DFT results

| formula | space group | system | functional | remark | result | observed |
|---|---|---|---|---|---|---|
| ordered In0.25Al0.75As0.5Sb0.5 | #35 | Si dopant on an As site (Si_As), 12.5% Si | HSE06 | - | calculated maximum bandgap in the neighbourhood of the Fermi energy 1.097 eV; calculated E_LUMO − E_HOMO 0.000 eV | - |
| C10H7ClN2O2 | #4 | - | r2SCAN+rVV10 | - | electron effective mass along [010] 2.1 mₑ; electron effective mass along [100] 2.6 mₑ | - |
| TbPt2Si2 | #139 | - | r2SCAN | - | vibrational free energy F_vib at T = 50 K 32 meV/atom; vibrational free energy F_vib at T = 100 K 27 meV/atom; vibrational free energy F_vib at T = 200 K 4 meV/atom; vibrational free energy F_vib at T = 298 K -29 meV/atom; vibrational free energy F_vib at T = 600 K -171 meV/atom; vibrational free energy F_vib at T = 1000 K -419 meV/atom | - |
| ordered InP0.25As0.75 | #6 | neutral H in an interstitial position (H_i), 32-atom cell, from the pure elements | N12 | doubtful: it includes the strain energy of another functional's geometry | formation enthalpy 1.1 eV | - |
| CuCrTeO6 | #102 | - | r2SCAN+U | - | ⟨V_Bader⟩(Cu) 7.8 Å³; ⟨V_Bader⟩(Cr) 7.4 Å³; ⟨V_Bader⟩(Te) 8.5 Å³; ⟨V_Bader⟩(O) 11.5 Å³ | - |
| NiInTaSe3 | #11 | - | r2SCAN | - | interband part of Im ε(ω) at a photon energy of 3 eV 12; interband part of Im ε(ω) at a photon energy of 5 eV 8.9 | - |
| HfZr2CrC4 | #12 | - | r2SCAN | - | mean Zr-site bond distance (CN = 6) 2.323 angstrom | - |
| LaYPt4 | #216 | - | r2SCAN | - | interband part of Im ε(ω) at a photon energy of 3 eV 16; interband part of Im ε(ω) at a photon energy of 5 eV 8.8 | - |
| Ti3Mn3SiAs2 | #189 | - | r2SCAN | - | mean Bader effective charge QB of Ti 1.29 e; mean Bader effective charge QB of Mn 0.23 e; mean Bader effective charge QB of Si -1.27 e; mean Bader effective charge QB of As -1.65 e | - |
| ordered ZnSnAs0.5P1.5 | #5 | vacant As site (Va_As) | r2SCAN with HSE06 band edges | - | E(+/0) - E_VBM 0.59 eV; E_CBM - E(+/0) 0.80 eV; E(0/−) - E_VBM 0.89 eV; E_CBM - E(0/−) 0.51 eV | - |
| sinoite (Si2N2O) | - | O-O pair (O_N–O_N) | r2SCAN | the host may rearrange around O_N–O_N(0) | E(2+/0) - E_VBM 2.48 eV | - |
| theta-Al2O3 | - | H in an interstitial position (H_i) | r2SCAN with HSE06 band edges | - | E(+/−) - E_VBM 4.34 eV; E_CBM - E(+/−) 2.22 eV | - |
| SrSnO3 | #74 | - | PBEsol | - | calculated maximum bandgap in the neighbourhood of the Fermi energy 1.857 eV; calculated E_LUMO − E_HOMO 1.857 eV | SrSnO3 (orthorhombic perovskite, Pnma): band gap 4.27 eV (indirect) |
| C6O2F4 | #14 | - | r2SCAN+rVV10 | - | average volume per atom 11 Å3/atom | volume 12.27 Å³/atom (100 K, diffraction) |
| FeNi7 | Fm-3m | - | r2SCAN | - | formation enthalpy -0.1 eV atom⁻¹ | - |
| CH6Cl5Hg2N3 | #20 | - | r2SCAN+rVV10 | - | convex hull distance ΔE_hull 26 meV/atom; cohesive energy of the solid 3.22 eV atom⁻¹; D_calc 3.96 g/cm³; ΔEf with SOC -0.617 eV atom⁻¹ | - |
| Ba2TaO4 | #139 | at 2 GPa | r2SCAN | - | lowest q = 0 optical phonon frequency ν_opt (minus sign if imaginary) 96.00 1/cm | - |
| Ti3Ir4In | P4/mmm | - | r2SCAN | - | DOS at EF 0.47 per eV per atom | - |
| MnCmGe2O7 | Cmme | - | r2SCAN+U | - | electron effective mass m* 7.40 mₑ | - |
| AcMgPtZn2 | #44 | - | r2SCAN | - | formation enthalpy -0.6 eV atom⁻¹ | - |
| BaPtAuSb2 | #11 | - | r2SCAN+rVV10 | - | Vzz at the Ba nucleus 3.18 ×10²¹ V/m²; EFG asymmetry parameter η at the Ba site 0.81; absolute value of eQV_zz/h at the barium nucleus 18.1 MHz; Ba NQR frequency ν_NQR (highest line) 10.0 MHz | - |
| BaZn | Pm-3m | - | r2SCAN | - | D_calc 4.96 g/cm³; energy above the convex hull of competing phases 31 meV/atom; cohesive energy of the solid 1.91 eV atom⁻¹; density of states at the Fermi level 0.72 per eV per atom | - |
| MnO2 | #58 | +1% biaxial strain in the (001) plane | PBEsol | - | DOS within ~0.2 eV of EF 0.256 states/eV per atom; highest spin moment of any atom 2.426 μ_B; E_strained − E_unstrained 2.241 meV/atom; average in-plane stress (σxx + σyy)/2 (tensile > 0) 4.276 GPa | unstrained MnO2 (rutile, P42/mnm): ordered moment 2.34 μB (for Mn, neutron scattering) |
| TlTiF5 | Imma | - | r2SCAN | - | average volume per atom 17 Å3/atom | - |
| MgNi4O8 | #166 | - | r2SCAN+U | - | net spin moment 0.0 μ_B/atom | - |
| Ba2Sc2Bi2S | #139 | - | r2SCAN+rVV10 | - | CIELAB lightness 66; a* (CIELAB colour) 1; b* value 0.00; colour coordinate C* (CIELAB) 1 | - |
| CaMg3In2 | #12 | - | r2SCAN | - | interband part of Im ε(ω) at a photon energy of 0.5 eV 81; interband part of Im ε(ω) at a photon energy of 0.75 eV 58; interband part of Im ε(ω) at a photon energy of 1 eV 42; interband part of Im ε(ω) at a photon energy of 1.25 eV 37; interband part of Im ε(ω) at a photon energy of 1.5 eV 38; interband part of Im ε(ω) at a photon energy of 2 eV 28 | - |
| K2S3 | Cmc21 | - | r2SCAN+rVV10 | - | rms displacement of K along the a axis at 298 K 0.155 angstrom; RMS atomic displacement (K, b axis, 298 K) 0.142 angstrom; K c-axis RMS displacement at 298 K 0.155 angstrom; rms displacement of S along the a axis at 298 K 0.126 angstrom; RMS atomic displacement (S, b axis, 298 K) 0.145 angstrom; S c-axis RMS displacement at 298 K 0.143 angstrom | - |
| KCu2Se2 | #139 | - | r2SCAN | - | ⟨V_Bader⟩(K) 20.9 Å³; ⟨V_Bader⟩(Cu) 13.3 Å³; ⟨V_Bader⟩(Se) 29.8 Å³ | - |
| Na4Sc3AlO8 | #166 | - | r2SCAN shifted to the HSE06 gap | - | refractive index extrapolated to infinite wavelength 1.81; optical permittivity ε_opt 3.27; real part of the complex refractive index at 589 nm 1.83; Δn (long-wavelength limit) 0.094; Δn(589 nm) 0.101; Abbe value 43 | - |
| Ga34Ge3S35 | Cm | - | HSE06+D3 | - | formation enthalpy -0.7 eV atom⁻¹ | - |
| NiPt(BO3)2 | R-3 | at 600 K | r2SCAN+U | - | κph 14 W/m-K; κ_lat without phonon-isotope scattering 14 W/m-K; lattice thermal conductivity at a crystallite size of 100 nm 8.7 W/m-K; thermal diffusivity of the lattice 3.6 mm²/s; constant-volume volumetric heat capacity ρc_v 3.82 MJ/(m³ K); heat-capacity-weighted mean anharmonic linewidth relative to frequency (%) 1.8 | - |